DFT results

r2SCAN+rVV10, harmonic run on cubic arsenic(III) oxide finished: lowest zone-centre optical mode frequency calculated with r2SCAN (negative if imaginary) = 83 cm^-1, largest vibrational wavenumber at the Brillouin-zone centre (r2SCAN, LO shift omitted) = 784 cm^-1, lowest cell-doubling phonon frequency (r2SCAN, negative if imaginary) = 32 cm^-1, phonon ω_min (r2SCAN, negative if imaginary, else 0) = 0 cm^-1, maximum phonon energy ħω_max (r²SCAN) = 844 cm^-1, average phonon frequency (r2SCAN) = 359 cm^-1; vs experimental value: As4O6 (P21/c): highest zone-centre phonon 814 cm⁻¹ (Raman)
HSEsol run on ILaSe (R-3m) finished: average volume per atom = 37.7 Å^3/atom
r2SCAN+rVV10 run on Au2KRbS6 (C2) finished: ρ = 4.49 g/cm³, signed distance to the hull of all other phases (positive above) = 46 meV per atom, atomization energy per atom = 3.30 eV/atom
PET-OMAD-S (machine-learned potential) run on AuLi3 (Fm-3m), -3% uniaxial strain along [001] finished: elastic strain energy = 0.397 meV per atom, uniaxial stress σ (positive in tension) = -0.329 GPa
r²SCAN run on AgLaTe2 (P-42_1m) finished: static dielectric constant = 16.9
revPBE+D3 run on RbO (P63/mmc) (remark: doubtful: it relaxed to a cell whose proportions differ from the given one's by over 8%) finished: calculated minimum direct energy gap = 2.373 eV
PET-OMat-S (machine-learned potential) run on ZrCoAs (F-43m) finished: lowest ω_opt(Γ) (< 0 if imaginary) = 210.0 cm^-1, average κL at 300 K = 18.84 W m-1 K-1, average lattice thermal conductivity of the isotopically pure crystal at 300 K = 19.43 W m-1 K-1
HSE run on C2FK3Pd (P4/mmm) finished: calculated band gap = 1.85 eV
GGA-PBE run on Ag3Pd (I4/mmm) finished: average volume per atom = 17.1 Å^3/atom
r2SCAN+rVV10 run on CaSnTe2 (Pm) finished: ρ = 5.35 g/cm³, signed distance to the hull of all other phases (positive above) = 10 meV per atom, atomization energy per atom = 3.77 eV/atom
GGA-PBE run on antifluorite Na2Se (Fm-3m) finished: average volume per atom = 26.6 Å^3/atom; vs experimental value: volume 26.31 Å³/atom (diffraction)
GGA-PBEsol run on AlLa2O6Sc (R-3) finished: static dielectric constant = 33.7
HSE run on P2S2Se (P4_32_12) finished: calculated smallest valence-to-conduction band separation at the same k-point = 2.82 eV
GGA-PBE run on ScInN2 (P-4m2), +1% biaxial strain in the (001) plane, other dimensions held finished: effective mass of electrons = 0.26 m_e
r2SCAN, from the Fermi surface run on GdMgTl (P63mc) finished: ⟨ωp⟩ = 2.05 eV
r²SCAN run on Ir3MgSr2 (P6_3/mmc) finished: ρ = 10.78 g/cm³, atomization energy per atom = 4.73 eV/atom, DOS at the Fermi level = 0.761 per eV per atom
r2SCAN+rVV10 run on RbF·2H2O (P4mm) finished: average volume per atom = 10.8 Å^3/atom
anisotropic Eliashberg theory in PBEsol run on Ru2Si2Sr (I4/mmm) finished: superconducting critical temperature Tc (anisotropic Migdal–Eliashberg) = 0.0 K
r²SCAN run on anti-Ruddlesden–Popper As2Ca4O (I4/mmm) finished: ρ = 3.42 g/cm³, signed distance to the hull of all other phases (positive above) = -51 meV per atom, atomization energy per atom = 4.37 eV/atom
PET-MAD-S 1.6+D3(BJ) (machine-learned potential) run on ε-indium monoselenide, sheet, 2 layers finished: cleavage energy Ecl = 0.30 J/m²
MACE-MPA-0 (machine-learned potential) run on rock-salt yttrium arsenide finished: average volume per atom = 24.9 Å^3/atom; vs experimental value: volume 24.21 Å³/atom (diffraction)
r2SCAN+rVV10 run on selenium tetrabromide (SeBr4) (I-43m) finished: magnetization M = 0.00 μB/atom
r²SCAN run on CaGeAs (Cmcm) finished: ρ = 4.06 g/cm³, signed distance to the hull of all other phases (positive above) = 175 meV per atom, atomization energy per atom = 3.63 eV/atom, DOS at the Fermi level = 0.23 per eV per atom
r²SCAN run on AgIn2Li (Fm-3m) finished: magnetization M = 0.00 μB/atom